What is the first ionization energy of cerium? It is 534 kJ/mol.

What is the first ionization energy of promethium? It is 539 kJ/mol.

The element mercury has a first ionization energy of 1007 kJ/mol.

Plutonium has a first ionization energy of 581 kJ/mol.

Tables give the first ionization energy of thorium as 609 kJ/mol.

The element lutetium has a first ionization energy of 524 kJ/mol.

What is the first ionization energy of iodine? It is 1008 kJ/mol.

For erbium, the first ionization energy is 589 kJ/mol.

The first ionization energy of astatine is 899 kJ/mol.

The first ionization energy of oxygen is 1314 kJ/mol.